First-principles data

## Li3AlP2 [P42/mcm]
HSE06 results
theoretical smallest valence-to-conduction band separation at the same k-point: 2.34 eV
crystal density: 1.86 g/cm³
signed distance to the hull of all other phases (positive above): 10 meV per atom
experimental value: Li3AlP2 (Cmce): band gap = 2.45 eV (powder, UV-Vis reflectance); Li3AlP2 (orthorhombic): density = 1.9 g/cm³

## RbTlTe2 [I-4]
HSE06 results
theoretical smallest valence-to-conduction band separation at the same k-point: 0.88 eV